Experiment gives Pr2Zr2O7 (pyrochlore, Fd-3m, Z = 8, powder XRD) a volume of the unit cell of 1211 Å³. Experiments find that MgTa2O6 (trirutile, P42/mnm, 18 atoms per cell) has a volume of the unit cell of 204.1 Å³. Experiment gives BaCoO2 (hexagonal, BaZnO2 type, P3121, Z = 3) a volume of the unit cell of 199.5 Å³. Experiments find that C10H9NO3 (P-1, 46 atoms per cell, 293 K, diffraction) has a volume of the unit cell of 445.7 Å³. Experiments find that KCd13 (Fm-3c, 112 atoms per cell) has a volume of the unit cell of 2622 Å³. Experiment gives BaMo6S8 (Chevrel phase, rhombohedral, R-3, hexagonal axes, 45 atoms per cell, 295 K, neutron powder diffraction) a volume of the unit cell of 881.4 Å³. Experiment gives C8H9Cu2I2N3 (P-1, 48 atoms per cell, 223 K, diffraction) a volume of the unit cell of 619.2 Å³. Experiments find that Ta3Ge (high-temperature, Fe3P type, I-4, Z = 8) has a volume of the unit cell of 553.8 Å³. Experiments find that Lu3Al5O12 (Ia-3d, Z = 8, single crystal, undoped, X-ray diffraction) has a volume of the unit cell of 1692 Å³. Experiment gives BaSnO3 (cubic perovskite, Pm-3m, Z = 1) a volume of the unit cell of 69.68 Å³. Experiment gives MnSi (cubic B20, P213, 8 atoms per cell) a volume of the unit cell of 97.34 Å³. Experiment gives WP2 (Cmc21, Z = 4, 295 K, X-ray diffraction) a volume of the unit cell of 176 Å³. Experiment gives C3H5O2N3 (P-1, Z = 4, 298 K, diffraction) a volume of the unit cell of 474.2 Å³. Experiments find that Na2AlZnF7 (Imma, Z = 4, diffraction) has a volume of the unit cell of 525.1 Å³. Experiment gives C9H4BrN3S2 (P21/c, Z = 4, 293 K, diffraction) a volume of the unit cell of 1033 Å³. Experiments find that Cs2NbCuSe4 (Fddd, 64 atoms per cell, 293 K, diffraction) has a volume of the unit cell of 2137 Å³.